Computed values

YbSbO3 (R-3) | r2SCAN | Sb–O nearest-neighbor distance 2.03 Å | Yb–O nearest-neighbor distance 2.19 Å
Ba2Pt8Ge (Amm2) | r2SCAN | atomic volume 20 Å³ per atom
Al2BaO4 (Ama2, #40) | r2SCAN | maximum phonon frequency 958 cm⁻¹ | ω_LO,max at Γ 958 cm⁻¹ | average phonon frequency ⟨ω⟩ 414 cm⁻¹ | Debye temperature from the mean phonon frequency 795 K | largest phonon band gap 71 cm⁻¹ | vibrational energy at 0 K 77.0 meV/atom; vs lab value: Al2BaO4 (P63): Debye temperature = 428 K (polycrystal, calorimetric, relaxation calorimetry)
TaSi2 on AlGaSb2(110) | r2SCAN | interfacial energy 1.60 J/m2
AgCdZr6 (Pm-3, #200) | HSE06 | ΔH_f 0.0 eV/atom
CaNiGe2O6 (C2/c), at 300 K | r²SCAN+U | lattice thermal conductivity along the a axis 5.3 W/m·K | LTC along the b-axis 4.6 W/m·K | κ_lat (c axis) 7.1 W/m·K
stannite-type SnCdCu2Te4, aluminum substitutional on tin, at the chemical potential limit most favorable to the defect | r²SCAN+rVV10 with HSE06 band edges | defect formation enthalpy with the Fermi energy at midgap 0.07 eV
GaAu6Sr (R-3m, #166) | r2SCAN | D(E_F) with spin-orbit interaction 0.22 per eV per atom
InGa3O6 (Cm), at 300 K | r2SCAN | median mean free path (MFP) of heat-conducting phonons 12 nm | median phonon group velocity (heat-carrying modes) 2.7 km/s | median lifetime of heat-carrying phonons 4.6 ps
Ag2Au2CaBa (P-3m1, #164) | PET-OMAD-S (machine-learned potential) | lowest Γ-point phonon frequency excluding acoustic modes (imaginary reported as negative) 50.66 cm⁻¹
BaAg2ZrS4 (I222), holes | HSE06 with spin–orbit coupling | thermopower S with 1e+18 carriers/cm³ at room temperature 378 μV/K | thermopower S with 1e+19 carriers/cm³ at room temperature 190 μV/K | thermopower S with 1e+20 carriers/cm³ at room temperature 58 μV/K
orthorhombic CoGe2(111)/hexagonal AlN(10-10) interface, coincidence cell 4 | r²SCAN+rVV10 (remark: this method failed a lab check: work of separation) | work of separation W_sep 1.70 J/m2